| Crystal | Symmetry | Method | Remark | Result | measured |
|---|---|---|---|---|---|
| Cu2TaAg | #187 | PET-OMAD-S (machine-learned potential) | - | second-order elastic constant C44 41.37 GPa; Poisson's ratio (Hill) 0.405; longitudinal sound speed in the polycrystalline material 3.914 km/s; aggregate shear-wave velocity V_S 1.562 km/s; θ_D from elastic constants 215.5 K | - |
| erbium dialuminide | #191 | PET-OMat-S (machine-learned potential) | - | second-order elastic constant C44 73.29 GPa; Poisson's ratio (Hill) 0.197; longitudinal sound speed in the polycrystalline material 5.107 km/s; aggregate shear-wave velocity V_S 3.136 km/s; θ_D from elastic constants 377.2 K | - |
| Pb4CdSSe4 | #87 | PET-MAD-S 1.6 (machine-learned potential) | - | second-order elastic constant C44 14.31 GPa; Poisson's ratio (Hill) 0.304; longitudinal sound speed in the polycrystalline material 3.194 km/s; aggregate shear-wave velocity V_S 1.696 km/s; θ_D from elastic constants 186.4 K | - |
| MgPd5Ag2 | I4/mmm | PET-MAD-S 1.6 (machine-learned potential) | - | second-order elastic constant C44 71.85 GPa; Poisson's ratio (Hill) 0.363; longitudinal sound speed in the polycrystalline material 4.086 km/s; aggregate shear-wave velocity V_S 1.895 km/s; θ_D from elastic constants 254.2 K | - |
| ZrNiAuSi2 | I-4m2 | SevenNet-0 (machine-learned potential) | - | second-order elastic constant C44 25.90 GPa; Poisson's ratio (Hill) 0.437; longitudinal sound speed in the polycrystalline material 4.731 km/s; aggregate shear-wave velocity V_S 1.583 km/s; θ_D from elastic constants 214.2 K | - |
| CuMoZrHf | #216 | HSE06 | - | second-order elastic constant C44 64.60 GPa; Poisson's ratio (Hill) 0.321; longitudinal sound speed in the polycrystalline material 4.750 km/s; aggregate shear-wave velocity V_S 2.440 km/s; θ_D from elastic constants 312.0 K | - |
| CoCuNaTeSe | #156 | PET-OMat-S (machine-learned potential) | - | second-order elastic constant C44 13.65 GPa; Poisson's ratio (Hill) 0.326; longitudinal sound speed in the polycrystalline material 3.168 km/s; aggregate shear-wave velocity V_S 1.610 km/s; θ_D from elastic constants 192.7 K | - |
| elemental potassium | #229 | MS2 | from a calculation that gave no moduli | second-order elastic constant C44 2.6 GPa; second-order elastic constant C66 2.6 GPa | C44 1.88 GPa (single crystal) |
| CaMoS4 | I41/a | PET-MAD-S 1.6 (machine-learned potential) | - | second-order elastic constant C44 15.49 GPa; Poisson's ratio (Hill) 0.330; longitudinal sound speed in the polycrystalline material 4.553 km/s; aggregate shear-wave velocity V_S 2.293 km/s; θ_D from elastic constants 265.9 K | - |
| Cu2ZrSc | #99 | MACE-MPA-0 (machine-learned potential) | - | second-order elastic constant C44 58.36 GPa; Poisson's ratio (Hill) 0.308; longitudinal sound speed in the polycrystalline material 4.821 km/s; aggregate shear-wave velocity V_S 2.538 km/s; θ_D from elastic constants 326.1 K | - |
| SnCdLi2Te4 | #121 | PET-OMat-S (machine-learned potential) | - | second-order elastic constant C44 9.93 GPa; Poisson's ratio (Hill) 0.350; longitudinal sound speed in the polycrystalline material 2.776 km/s; aggregate shear-wave velocity V_S 1.332 km/s; θ_D from elastic constants 138.0 K | - |
| Zn5BeS4Se2 | #156 | MACE-MPA-0+D3(BJ) (machine-learned potential) | - | second-order elastic constant C44 27.50 GPa; Poisson's ratio (Hill) 0.319; longitudinal sound speed in the polycrystalline material 5.261 km/s; aggregate shear-wave velocity V_S 2.713 km/s; θ_D from elastic constants 335.4 K | - |
| NiPd3PtFe5 | #99 | EAM (force field) | - | second-order elastic constant C44 91.39 GPa; Poisson's ratio (Hill) 0.359; longitudinal sound speed in the polycrystalline material 4.719 km/s; aggregate shear-wave velocity V_S 2.213 km/s; θ_D from elastic constants 316.8 K | - |
| InScSe2 | #166 | GGA-PBEsol | - | second-order elastic constant C44 31.01 GPa; Poisson's ratio (Hill) 0.249; longitudinal sound speed in the polycrystalline material 3.941 km/s; aggregate shear-wave velocity V_S 2.277 km/s; θ_D from elastic constants 259.9 K | - |
| Ti2Ta2GeSi | #99 | SevenNet-0 (machine-learned potential) | - | second-order elastic constant C44 54.77 GPa; Poisson's ratio (Hill) 0.389 | - |
| disodium hexafluorotitanate | #162 | PET-MAD-S 1.6 (machine-learned potential) | - | second-order elastic constant C44 38.55 GPa; Poisson's ratio (Hill) 0.281; longitudinal sound speed in the polycrystalline material 5.292 km/s; aggregate shear-wave velocity V_S 2.922 km/s; θ_D from elastic constants 415.8 K | - |
| KMg2GaO4 | I-42m | MACE-MPA-0 (machine-learned potential) | - | second-order elastic constant C44 52.45 GPa; Poisson's ratio (Hill) 0.302; longitudinal sound speed in the polycrystalline material 6.288 km/s; aggregate shear-wave velocity V_S 3.348 km/s; θ_D from elastic constants 466.4 K | - |
| Ba3S2Te | #164 | PET-OMAD-S (machine-learned potential) | - | second-order elastic constant C44 31.27 GPa; Poisson's ratio (Hill) 0.265; longitudinal sound speed in the polycrystalline material 3.777 km/s; aggregate shear-wave velocity V_S 2.136 km/s; θ_D from elastic constants 216.4 K | - |
| Au3Hf5 | #123 | PET-OMat-S (machine-learned potential) | - | second-order elastic constant C44 67.99 GPa; Poisson's ratio (Hill) 0.344; longitudinal sound speed in the polycrystalline material 3.527 km/s; aggregate shear-wave velocity V_S 1.721 km/s; θ_D from elastic constants 211.1 K | - |
| InAgPdMg | #216 | HSE06 | - | second-order elastic constant C44 58.80 GPa; Poisson's ratio (Hill) 0.344 | - |
| NiRuHfSc | #216 | GGA-PBEsol | - | second-order elastic constant C44 69.18 GPa; polarization-averaged intraband plasma energy 5.260 eV; ρ × λ (directional average) 9.152 10⁻¹⁶ Ω m²; Poisson's ratio (Hill) 0.340; longitudinal sound speed in the polycrystalline material 4.904 km/s; aggregate shear-wave velocity V_S 2.412 km/s | - |
| Ta2Nb2CN | P3m1 | PET-OMat-S (machine-learned potential) | - | second-order elastic constant C44 73.29 GPa; Poisson's ratio (Hill) 0.325; longitudinal sound speed in the polycrystalline material 5.548 km/s; aggregate shear-wave velocity V_S 2.827 km/s; θ_D from elastic constants 391.9 K | - |
| LaSc3O6 | R3 | SevenNet-0 (machine-learned potential) | - | second-order elastic constant C44 60.14 GPa; Poisson's ratio (Hill) 0.310; longitudinal sound speed in the polycrystalline material 6.912 km/s; aggregate shear-wave velocity V_S 3.625 km/s; θ_D from elastic constants 512.8 K | - |
| GaIn2TeSe2 | #156 | rVV10 | - | second-order elastic constant C44 9.58 GPa; Poisson's ratio (Hill) 0.281 | - |
| CoV2 | #140 | PET-OMat-S (machine-learned potential) | - | second-order elastic constant C44 71.25 GPa; Poisson's ratio (Hill) 0.353; longitudinal sound speed in the polycrystalline material 6.435 km/s; aggregate shear-wave velocity V_S 3.065 km/s; θ_D from elastic constants 440.3 K | - |
| MgHg2Te3 | #139 | MACE-MPA-0 (machine-learned potential) | - | second-order elastic constant C44 8.86 GPa; Poisson's ratio (Hill) 0.266; longitudinal sound speed in the polycrystalline material 2.178 km/s; aggregate shear-wave velocity V_S 1.230 km/s; θ_D from elastic constants 131.6 K | - |
| rock-salt SrTe | Fm-3m | r²SCAN | - | second-order elastic constant C44 16.3 GPa; second-order elastic constant C66 16.3 GPa | - |
| Cu3Ti | #221 | GGA-PBEsol | - | second-order elastic constant C44 65.68 GPa; largest on-site spin moment 0.597 Bohr magnetons; Poisson's ratio (Hill) 0.389 | - |
| BiSr2LiO | #123 | GGA-PBEsol | - | second-order elastic constant C44 45.70 GPa; Poisson's ratio (Hill) 0.195; longitudinal sound speed in the polycrystalline material 4.131 km/s; aggregate shear-wave velocity V_S 2.542 km/s; θ_D from elastic constants 292.1 K | - |
| BaGeP2 | I-42d | SevenNet-0 (machine-learned potential) | - | second-order elastic constant C44 10.25 GPa; Poisson's ratio (Hill) 0.385; longitudinal sound speed in the polycrystalline material 3.736 km/s; aggregate shear-wave velocity V_S 1.616 km/s; θ_D from elastic constants 183.0 K | - |
| rubidium hexachlorotellurate(IV) | #87 | GGA-PBEsol | - | second-order elastic constant C44 3.37 GPa; highest Γ-point phonon frequency of the simulation cell 282.7 cm-1; Poisson's ratio (Hill) 0.327; longitudinal sound speed in the polycrystalline material 2.251 km/s; aggregate shear-wave velocity V_S 1.142 km/s; θ_D from elastic constants 122.9 K | - |
| Ru2W2GeSi7 | #99 | MACE-MPA-0 (machine-learned potential) | - | second-order elastic constant C44 97.85 GPa; Poisson's ratio (Hill) 0.315; longitudinal sound speed in the polycrystalline material 6.256 km/s; aggregate shear-wave velocity V_S 3.253 km/s; θ_D from elastic constants 455.2 K | - |